First-principles data

Within HSE06 hybrid DFT, C5H5NO4S (space group P212121) is found to have a computed least direct gap of 5.17 eV and a computed band gap with spin-orbit coupling of 5.17 eV. Within r2SCAN with HSE06 band edges, Mn replacing Mg in tetragonal Sr<sub>2</sub>MgWO<sub>6</sub> (remark: further charges may be stable) is found to have a zero phonon line (hole capture at charge +1) of 2.70 eV, a relaxation energy (hole capture at charge +1) of 1.34 eV, a mean phonon energy (hole capture at charge +1) of 76 meV, a lower bound on the Huang Rhys factor (hole capture at charge +1) of 17.5, a classical barrier to nonradiative capture (hole capture at charge +1) of 0.35 eV and an emission peak if radiative (hole capture at charge +1) of 1.36 eV. ScIrPtGa (space group Pmmm) was studied in r2SCAN meta-GGA, where its absorption of a small sphere in water (400 to 700 nm) equals 14 μm²/μm³ and its absorption of a small sphere in water (700 to 1350 nm) equals 5.5 μm²/μm³. Within r2SCAN+U shifted to the HSE06 gap, Bi2FeAlO6 (space group R3) is found to have a refractive index at 589 nm (across c) of 2.47 and a refractive index at 589 nm (along c) of 2.39. NaBiSn<sub>2</sub>S<sub>4</sub> (space group Fmm2, no. 42) was studied in r2SCAN meta-GGA, where its electrons per atom (filled shells, Bi 6s) equals 1.9, its band centre from the Fermi level (filled shells, Bi 6s) equals -11.62 eV, its electrons per atom (filled shells, Bi 6p) equals 2.2, its electrons per atom (filled shells, Sn 5s) equals 1.9, its band centre from the Fermi level (filled shells, Sn 5s) equals -6.26 eV and its electrons per atom (filled shells, Sn 5p) equals 1.7. NaYO2 (space group P63/mmc) was studied in r2SCAN meta-GGA, where its lattice constant a equals 3.391 Å, its lattice constant c equals 11.26 Å, its density equals 4.263 g/cm³, its mean distance to the nearest neighbour equals 2.351 Å, its shortest distance from O to its first shell of neighbours equals 2.283 Å and its longest distance from O to its first shell of neighbours equals 2.553 Å. ScGaAlN<sub>3</sub> (space group I4mm, no. 107) (at 10 gigapascals) was studied in r2SCAN meta-GGA, where its lowest optical phonon at the zone centre (negative if imaginary) equals 164.6 cm⁻¹, its mean lattice thermal conductivity at 300 K equals 9.650 W/(m K), its lattice thermal conductivity across the c axis at 300 K equals 10.90 W/(m K), its lattice thermal conductivity along the c axis at 300 K equals 7.146 W/(m K) and its mean lattice thermal conductivity at 300 K with a single isotope of each element equals 9.673 W/(m K). Li<sub>4</sub>P<sub>2</sub>O<sub>7</sub> (space group P-1, no. 2) was studied in HSE06 hybrid DFT, where its magnetic moment equals 0.00 μB/atom. Mg6InAl (space group P4/mmm) was studied in r2SCAN meta-GGA, where its density equals 2.782 g/cm³, its mean distance to the nearest neighbour equals 3.086 Å, its lattice constant a equals 4.409 Å, its lattice constant c equals 8.831 Å and its mean distance from the In site to its 12 nearest neighbours equals 3.150 Å. Within PET-OMat-S+D3(BJ) (machine-learned potential), Mg4BiAsN6 (space group Cm) is found to have a shear modulus (Hill average) of 60.39 GPa, a Young's modulus (Hill average) of 155.0 GPa, a Poisson's ratio (Hill average) of 0.283, a longitudinal speed of sound in a polycrystal of 6.415 km/s, a transverse speed of sound in a polycrystal of 3.528 km/s and an elastic Debye temperature of 494.5 K. BaZnMo<sub>2</sub>O<sub>8</sub> (space group P-3m1, no. 164) was studied in r2SCAN meta-GGA, where its bulk over shear modulus equals 3.01, its longitudinal sound speed equals 4.65 km/s, its transverse sound speed equals 2.23 km/s, its mean sound speed equals 2.51 km/s, its Debye temperature equals 291 K and its minimum lattice thermal conductivity equals 0.77 W/(m K). SrNiAuGa<sub>2</sub> (space group P4/nmm, no. 129) was studied in r2SCAN meta-GGA, where its resistivity times mean free path along worst axis equals 33.0 ×10⁻¹⁶ Ω m². ZrCoNiIn (space group F-43m, no. 216) was studied in r2SCAN meta-GGA, where its elastic constant (C11) equals 224 GPa, its elastic constant (C12) equals 107 GPa and its elastic constant (C44) equals 100 GPa. BeTe (space group P-3m1, no. 164) was studied in HSE06+BSE, where its refractive index at 589 nm with excitons equals 2.859. When BeTe (F-43m) is measured, the refractive index is 2.65 (at 589 nm). Within vdW-DF-cx, ordered Ba<sub>0.5</sub>Sr<sub>0.5</sub>MnSnSb (space group Amm2, no. 38) (remark: doubtful: it includes the strain energy of another functional's geometry) is found to have an energy of mixing from BaMnSnSb and SrMnSnSb in the Cmcm structure of 3.645 meV/atom. CsNdCdTe3 (space group Cmcm) was studied in r2SCAN+rVV10, where its electron effective mass equals 0.59 m_e. CaAl<sub>2</sub>O<sub>4</sub> (space group P2<sub>1</sub>/m, no. 11) (uniaxially strained by -1.2% along [100]) was studied in DFT (PBEsol), where its static dielectric constant equals 10.3. Y2AuZn (space group P4/mmm) was studied in r2SCAN meta-GGA, where its interband ε2 (3 eV) equals 9.6 and its interband ε2 (5 eV) equals 5.3. Within rVV10, a sheet of ZrSe2 (space group R-3m) (4 layers) is found to have a cleavage energy of 0.38 J/m2. Within WC, AgAuSn2 (space group P4/mmm) (on the lattice of AgInSn2) is found to have a lowest optical phonon at the zone centre (negative if imaginary) of 14.89 cm⁻¹. Within r2SCAN+rVV10 with HSE06 band edges, a Se monovacancy in YPSe<sub>3</sub>S (space group P-1, no. 2) (atomic position 2i: 0.12, 0.53, 0.77) (remark: further charges may be stable) is found to have a transition level above valence band (+2/+1) of 0.11 eV, a transition level below conduction band (+2/+1) of 2.04 eV, a transition level above valence band (+1/0) of 0.55 eV and a transition level below conduction band (+1/0) of 1.60 eV. P63/mmc K3P(10-10) on R3m BaTiO3(11-20) was studied in r2SCAN+rVV10, where its work of separation equals 0.478 J/m², its shortest distance across equals 2.63 Å and its interface dipole equals -1.47 eV. Dy<sub>2</sub>Zn(SO<sub>4</sub>)<sub>2</sub>(TeO<sub>3</sub>)<sub>2</sub> (space group P-1, no. 2) was studied in r2SCAN meta-GGA, where its mean Bader basin volume (Dy) equals 13.2 Å³, its mean Bader basin volume (Zn) equals 8.4 Å³, its mean Bader basin volume (Te) equals 19.0 Å³, its mean Bader basin volume (S) equals 3.5 Å³ and its mean Bader basin volume (O) equals 14.6 Å³. Within r2SCAN with HSE06 band edges, In replacing Hf in monoclinic HfO<sub>2</sub> (space group P2<sub>1</sub>/c, no. 14) (remark: further charges may be stable) is found to have a unpaired electrons (charge +1) of 0.00, a unpaired electrons (charge 0) of 1 and a unpaired electrons (charge -1) of 0.00. Within r2SCAN meta-GGA, Co<sub>5</sub>Ni<sub>2</sub> (space group C2/m, no. 12) is found to have a bulk modulus of 221 GPa. CaYCu<sub>2</sub>Si<sub>2</sub> (space group P-3m1, no. 164) was studied in r2SCAN meta-GGA, where its computed band gap equals 0.00 eV. ScPd (space group Pm-3m, no. 221) was studied in r2SCAN meta-GGA, where its formation energy equals -0.91 eV/atom. Experiment gives it a formation enthalpy of -179 kJ/mol. Within vdW-DF-cx, NbS<sub>3</sub> (space group P2<sub>1</sub>/m, no. 11) is found to have a magnetic moment of 0.00 μB/atom. LaYGa<sub>2</sub>Si<sub>2</sub> (space group P-3m1, no. 164) was studied in PET-OMat-S (machine-learned potential), where its lowest optical phonon at the zone centre (negative if imaginary) equals 104.0 cm⁻¹. Within r2SCAN+rVV10, amorphous Al69Zr17Mg14 oxide (remark: a learned potential made the glass) is found to have a density of 3.611 g/cm³, a Young's modulus of 136.663 GPa, a mean coordination of the cations of 4.860, a mean bond length of 1.906 Å and a formation energy of -3.265 eV/atom. Within r2SCAN meta-GGA, Zr3O3N2 (space group Cmcm) is found to have a nearest neighbours (Zr–O) of 2.08 Å and a nearest neighbours (Zr–N) of 2.13 Å. Within r2SCAN meta-GGA, ordered LiIn<sub>0.5</sub>Ga<sub>0.5</sub>SeTe (space group C2, no. 5) is found to have a volume of 28.0 Å³/atom.